Task: estimate the r²SCAN+rVV10 result for Pd₃K₂Te₄ in Fmmm, #69.
Answer: calculated bandgap energy 0.23 eV

Task: estimate the r2SCAN result for γ-silicon nitride in Fd3̄m, #227.
Answer: calculated bandgap energy 4.03 eV
Experimentally, it has a band gap of 4.8 eV (c (cubic)).

Task: estimate the HSE06 result for IrFe₃O₆ in R3̄, #148.
Answer: calculated bandgap energy 2.07 eV

Task: estimate the HSE06 result for Gd₃As₂Te in P3̄m1, #164.
Answer: calculated bandgap energy 0.00 eV

Q: What does GW (G0W0 from r²SCAN) give for SnSrSe₂ in Cm, #8?
A: The calculated bandgap energy is 0.92 eV.

Q: What does r²SCAN+rVV10 give for tantalum tetratelluride in P4/nbm, #125?
A: The calculated bandgap energy is 0.00 eV.
Experiment gives TaTe4 (P4/mcc) a band gap of 0 eV (metallic, no gap).

Task: estimate the HSE06 result for 1T-VSe2 in P-3m1.
Answer: calculated bandgap energy 0.00 eV

Task: estimate the r2SCAN result for CrB-type yttrium monosilicide (+2.25% shear, axes [001] and [010]).
Answer: calculated bandgap energy 0.00 eV
Measurements on unstrained YSi (Cmcm) find a band gap of 0 eV (metallic, no gap).